Simulation summary

crystal & symmetry & system & functional & remark & result & measured \\
\hline
melt-quenched amorphous SiNaBOx (Si:Na:B = 59:33:8) & - & - & r2SCAN+rVV10 & a learned potential made the glass & S_vib at T = 300 K 2.06 k_B per atom; ZPE 94.1 meV per atom & - \\
Ir-Pd-In compound IrPdIn₂ & P4/mmm & - & r²SCAN & - & energy above the convex hull 55 meV per atom; E_coh 4.35 eV/atom; DOS(EF) 0.38 per eV per atom; unrenormalised electronic heat capacity coefficient 3.56 mJ/(mol K²); ρ 12.84 g/cm3; formation enthalpy with spin-orbit coupling -0.329 eV/atom & - \\
RaGdB₁₂ (radium gadolinium boride) & P4/mmm & - & r²SCAN & - & energy above the convex hull 2 meV per atom; E_coh 6.15 eV/atom; DOS(EF) 0.09 per eV per atom; unrenormalised electronic heat capacity coefficient 2.8 mJ/(mol K²); ρ 5.73 g/cm3; formation enthalpy with spin-orbit coupling -0.448 eV/atom & - \\
SrRhCuSi₂ (strontium rhodium copper silicide) & I-4m2 & - & r²SCAN & - & energy above the convex hull 95 meV per atom; E_coh 4.69 eV/atom; DOS(EF) 0.55 per eV per atom; unrenormalised electronic heat capacity coefficient 6.50 mJ/(mol K²); ρ 5.85 g/cm3 & - \\
CaRuCoSi₂ (calcium ruthenium cobalt silicide) & I-4m2 & (100) surface plane, film thickness 8.0 Å & PBEsol+DMFT & doubtful: the k-mesh, or the interpolation on it, may be too coarse & Sommerfeld parameter γ 8.215 mJ/(mol K²) & - \\
Nb2V3Ni & R-3m & - & PBEsol+DMFT & - & Sommerfeld parameter γ 20.904 mJ/(mol K²) & - \\
HfRhGe & P-62m & - & PBEsol+DMFT & - & Sommerfeld parameter γ 4.851 mJ/(mol K²) & - \\
spinel manganese ferrite (MnFe2O4) & - & - & r2SCAN+U & - & isochoric heat capacity CV at T = 50 K 14.0 J/(mol K); isochoric heat capacity CV at T = 100 K 49.0 J/(mol K); isochoric heat capacity CV at T = 200 K 107.8 J/(mol K); isochoric heat capacity CV at T = 298 K 136.5 J/(mol K); isochoric heat capacity CV at T = 600 K 163.8 J/(mol K); isochoric heat capacity CV at T = 1000 K 170.1 J/(mol K) & heat capacity = 149.22 J/(mol K) (298 K) \\
YMnPdSi2 & I-4m2 & - & PBEsol+DMFT & - & Sommerfeld parameter γ 17.505 mJ/(mol K²) & - \\
IrGa3 & Cmcm & - & r²SCAN & - & energy above the convex hull 21 meV per atom; E_coh 4.30 eV/atom; DOS(EF) 0.30 per eV per atom; unrenormalised electronic heat capacity coefficient 2.88 mJ/(mol K²); ρ 10.37 g/cm3; formation enthalpy with spin-orbit coupling -0.375 eV/atom & IrGa3 (P42/mnm): formation enthalpy = -165 kJ/mol (298 K, direct synthesis calorimetry) \\
Pd₃Te₂ (palladium telluride) & Cmcm & (100) surface plane, film thickness 3.9 Å & PBEsol+DMFT & - & Sommerfeld parameter γ 7.585 mJ/(mol K²) & - \\
TiGe (titanium germanide) & Cmcm & - & PBEsol+DMFT & - & Sommerfeld parameter γ 1.972 mJ/(mol K²) & - \\
Sc-Co-Cu compound Sc₅Co₄Cu & P4/mmm & - & r²SCAN & - & energy above the convex hull 2 meV per atom; E_coh 4.59 eV/atom; DOS(EF) 0.43 per eV per atom; unrenormalised electronic heat capacity coefficient 10.2 mJ/(mol K²); ρ 5.50 g/cm3 & - \\
Y-Pd-Au-In compound Y₃PdAu₂In₃ & P-62m & - & r²SCAN & - & energy above the convex hull 0.0 meV per atom; E_coh 4.30 eV/atom; DOS(EF) 0.43 per eV per atom; unrenormalised electronic heat capacity coefficient 9.09 mJ/(mol K²); ρ 9.17 g/cm3; formation enthalpy with spin-orbit coupling -0.926 eV/atom & - \\
Ta-Nb-In compound TaNb₂In & Cmmm & - & r²SCAN & - & energy above the convex hull 52 meV per atom; E_coh 5.83 eV/atom; DOS(EF) 0.83 per eV per atom; unrenormalised electronic heat capacity coefficient 7.80 mJ/(mol K²); ρ 10.6 g/cm3; formation enthalpy with spin-orbit coupling -0.025 eV/atom & - \\
rubidium diuranate (Rb2U2O7) & P2₁/c & - & r²SCAN & - & vibrational entropy S_vib at T = 50 K 44 J/(mol K); vibrational entropy S_vib at T = 100 K 112 J/(mol K); vibrational entropy S_vib at T = 200 K 226 J/(mol K); vibrational entropy S_vib at T = 298 K 311 J/(mol K); vibrational entropy S_vib at T = 600 K 483 J/(mol K); vibrational entropy S_vib at T = 1000 K 618 J/(mol K) & - \\
Ca₃MoO₆ (calcium molybdenum oxide) & P2₁/c & - & r2SCAN, harmonic, at constant volume & - & harmonic heat capacity at 298 K by r2SCAN 197 J/(mol K) & - \\
Ti-Mn-Fe compound Ti₂MnFe & Pm-3m & - & PBEsol+DMFT & - & Sommerfeld parameter γ 12.284 mJ/(mol K²) & - \\
Mg-Pt-Ni-Pd compound MgPt₄Ni₂Pd₂ & Imm2 & - & PBEsol+DMFT & - & Sommerfeld parameter γ 39.627 mJ/(mol K²) & - \\
Rh2O3(II)-type indium oxide (In2O3) & - & - & r²SCAN & - & isochoric heat capacity CV at T = 50 K 15.5 J/(mol K); isochoric heat capacity CV at T = 100 K 42.0 J/(mol K); isochoric heat capacity CV at T = 200 K 80.5 J/(mol K); isochoric heat capacity CV at T = 298 K 99.5 J/(mol K); isochoric heat capacity CV at T = 600 K 117.5 J/(mol K); isochoric heat capacity CV at T = 1000 K 122.0 J/(mol K) & In2O3 (Ia-3): heat capacity = 92 J/(mol K) (298.15 K) \\
Cr-Pd-In compound CrPd₁₅In₄ & P4/mmm & - & r²SCAN & - & energy above the convex hull 23 meV per atom; E_coh 4.14 eV/atom; DOS(EF) 0.74 per eV per atom; unrenormalised electronic heat capacity coefficient 34.6 mJ/(mol K²); ρ 11.13 g/cm3 & - \\
LaSF & P-6m2 & - & r²SCAN & - & lowest optical phonon frequency at Γ (imaginary shown as negative) 136.4 cm^-1; average linear thermal expansion coefficient at 300 K 11.57 10⁻⁶/K; linear thermal expansivity normal to the c-axis at 300 K 9.558 10⁻⁶/K; linear thermal expansion coefficient parallel to the c axis at 300 K 15.60 10⁻⁶/K; Gruneisen gamma at 300 K 1.662; Cp at 300 K 69.39 J/(mol K) & - \\
InBa₂TeO₆ & Fm-3m & - & r²SCAN & - & energy above the convex hull 61 meV per atom; E_coh 4.76 eV/atom; DOS(EF) 0.10 per eV per atom; unrenormalised electronic heat capacity coefficient 2.4 mJ/(mol K²); ρ 6.85 g/cm3; formation enthalpy with spin-orbit coupling -2.169 eV/atom & - \\
Ru-Al compound RuAl₂ & I4/mmm & - & PBEsol+DMFT & - & Sommerfeld parameter γ 0.648 mJ/(mol K²) & - \\
Ag2GaBS4 & I-4 & - & PET-OMAD-S (machine-learned potential) & - & lowest optical phonon frequency at Γ (imaginary shown as negative) 36.57 cm^-1; average linear thermal expansion coefficient at 300 K 5.063 10⁻⁶/K; Gruneisen gamma at 300 K 0.637; Cp at 300 K 171.76 J/(mol K); entropy at 298.15 K 236.96 J/(mol K) & - \\
Sc₂Tc₃Si₄ (scandium technetium silicide) & P2₁/c & temperature: 300 & self-consistent phonons (a learned potential corrected by r2SCAN, on DFT's structure as the potential relaxed it when warm) & - & S_vib (300 K, SCPH, r2SCAN-corrected MLIP) 211.5 J/(mol K); temperature above which the structure is dynamically stable by SCPH with a machine-learning potential corrected to r2SCAN 0.0 K; SCPH anharmonicity σ at T = 300 K excluding zero-point fluctuations (interatomic potential corrected to the r2SCAN level) 0.16 & - \\
V-Al compound V₂Al₃ & - & film, in (100) orientation,, film thickness ~9 Å, {310}-oriented with respect to the parent cubic axes, Ga in place of the outermost Al & PBEsol+DMFT & - & Sommerfeld parameter γ 12.790 mJ/(mol K²) & - \\
Sc2MnPd & P4/mmm & - & r²SCAN & - & energy above the convex hull 50 meV per atom; E_coh 4.32 eV/atom; DOS(EF) 0.81 per eV per atom; unrenormalised electronic heat capacity coefficient 7.60 mJ/(mol K²); ρ 5.66 g/cm3 & - \\
lead zirconate (PbZrO3) & P2₁/c & - & r²SCAN & - & isochoric heat capacity CV at T = 50 K 26.0 J/(mol K); isochoric heat capacity CV at T = 100 K 52.0 J/(mol K); isochoric heat capacity CV at T = 200 K 87.0 J/(mol K); isochoric heat capacity CV at T = 298 K 103.0 J/(mol K); isochoric heat capacity CV at T = 600 K 118.5 J/(mol K); isochoric heat capacity CV at T = 1000 K 122.5 J/(mol K) & - \\
AcPdScTe3 & P21/m & - & r2SCAN+rVV10 & - & energy above the convex hull 18 meV per atom; E_coh 4.76 eV/atom; DOS(EF) 0.04 per eV per atom; unrenormalised electronic heat capacity coefficient 0.60 mJ/(mol K²); ρ 7.47 g/cm3; formation enthalpy with spin-orbit coupling -1.416 eV/atom & - \\
Pb₃GeO₈ & Immm & - & r2SCAN, quasi-harmonic to first order, at constant pressure, with the electrons' part, if any & - & constant-pressure heat capacity Cp at 300 K computed with the r2SCAN functional 240 J/(mol K) & - \\
Zr-Au-Ga compound ZrAuGa & F-43m & - & GGA-PBEsol & - & lowest optical phonon frequency at Γ (imaginary shown as negative) 166.1 cm^-1; average linear thermal expansion coefficient at 300 K 8.056 10⁻⁶/K; Gruneisen gamma at 300 K 1.612; Cp at 300 K 72.12 J/(mol K); entropy at 298.15 K 106.26 J/(mol K); extraordinary minus ordinary refractive index 0.000 & - \\